Simulation summary

Within Boltzmann equation in r2SCAN, Mg2GaSbO6 [R3] is found to have a Wigner coherence term as a fraction of the total lattice thermal conductivity at 300 K (r2SCAN, Boltzmann transport) of 2.28 %, a lattice thermal conductivity anisotropy ratio κ_max/κ_min at 300 K (BTE, r2SCAN) of 1.15, a 300 K lattice thermal conductivity (LTC) in the lowest-κ direction from r2SCAN Boltzmann transport calculations of 11.88 W/m-K, an average frequency-normalised phonon linewidth at 300 K (Boltzmann transport, r2SCAN) of 1.22 %, an average κ_L at 300 K (BTE, r2SCAN) of 12.46 W/m-K and a mean phonon thermal conductivity κ_ph at 300 K and 20 nm grain size calculated with the r2SCAN functional of 3.82 W/m-K. Within Boltzmann equation in r2SCAN, Cu1 In2 Li1 Te4 [I-4, tetragonal] is found to have a Wigner coherence term as a fraction of the total lattice thermal conductivity at 300 K (r2SCAN, Boltzmann transport) of 0.83 %, a lattice thermal conductivity anisotropy ratio κ_max/κ_min at 300 K (BTE, r2SCAN) of 1.04, a 300 K lattice thermal conductivity (LTC) in the lowest-κ direction from r2SCAN Boltzmann transport calculations of 5.82 W/m-K, an average frequency-normalised phonon linewidth at 300 K (Boltzmann transport, r2SCAN) of 1.86 % and an average κ_L at 300 K (BTE, r2SCAN) of 5.89 W/m-K. Sr-åkermanite (strontium magnesium disilicate) was studied in Boltzmann equation in r2SCAN, where its Wigner coherence term as a fraction of the total lattice thermal conductivity at 300 K (r2SCAN, Boltzmann transport) equals 17.08 %, its lattice thermal conductivity anisotropy ratio κ_max/κ_min at 300 K (BTE, r2SCAN) equals 1.41, its 300 K lattice thermal conductivity (LTC) in the lowest-κ direction from r2SCAN Boltzmann transport calculations equals 2.24 W/m-K, its average frequency-normalised phonon broadening at 300 K at the r2SCAN level equals 2.9 % and its average κ_L at 300 K (BTE, r2SCAN) equals 2.86 W/m-K. Ba3 In2 P4 [C2/c, monoclinic] was studied in Boltzmann equation in r2SCAN+rVV10, where its Wigner coherence term as a fraction of the total lattice thermal conductivity at 300 K (r2SCAN, Boltzmann transport) equals 8.15 %, its lattice thermal conductivity anisotropy ratio κ_max/κ_min at 300 K (BTE, r2SCAN) equals 1.22, its 300 K lattice thermal conductivity (LTC) in the lowest-κ direction from r2SCAN Boltzmann transport calculations equals 1.40 W/m-K, its average frequency-normalised phonon linewidth at 300 K (Boltzmann transport, r2SCAN) equals 1.92 % and its average κ_L at 300 K (BTE, r2SCAN) equals 1.57 W/m-K. Bi2SeS2 [Pnma] was studied in Boltzmann equation in r2SCAN+rVV10, where its Wigner coherence term as a fraction of the total lattice thermal conductivity at 300 K (r2SCAN, Boltzmann transport) equals 14.90 %, its average frequency-normalised phonon linewidth at 300 K (Boltzmann transport, r2SCAN) equals 4.07 % and its average κ_L at 300 K (BTE, r2SCAN) equals 1.21 W/m-K. When it is measured, the thermal conductivity is 0.87 W/(m K) (polycrystal, 99% dense, 295 K, less the electrons' part, laser flash).